Measured properties

## YOCl (tetragonal, PbFCl type, P4/nmm, Z = 2, single crystal)
Measured results
conventional cell volume: 101 Å³

## GdMgSn (I4/mmm, 12 atoms per cell, powder X-ray diffraction)
Measured results
conventional cell volume: 309 Å³

## CeO2 (fluorite, Fm-3m, 12 atoms per cell, powder)
Measured results
conventional cell volume: 158 Å³

## Tl2Mo6Se6 (hexagonal, P63/m, Z = 1)
Measured results
conventional cell volume: 312 Å³

## CeGeRh (Pnma, 12 atoms per cell, diffraction)
Measured results
conventional cell volume: 236 Å³

## Hf2Rb(PO4)3 (rhombohedral, R-3c, hexagonal axes, Z = 6)
Measured results
conventional cell volume: 1570 Å³

## Ti2GaN (P63/mmc, Z = 2)
Measured results
conventional cell volume: 104 Å³

## Cd2Ta2O7 (cubic, romeite type, Fd-3m, Z = 8)
Measured results
conventional cell volume: 1120 Å³

## Be3N2 (β, P63/mmc, 10 atoms per cell)
Measured results
conventional cell volume: 68 Å³

## CaB3H3O7 (P21/c, 56 atoms per cell, diffraction)
Measured results
conventional cell volume: 490 Å³

## LaCoO3 (rhombohedral perovskite, R-3c, hexagonal axes, Z = 6)
Measured results
conventional cell volume: 334 Å³

## NdTl(MoO4)2 (P4/nnc, Z = 2, single crystal, 295 K, single-crystal X-ray diffraction)
Measured results
conventional cell volume: 378 Å³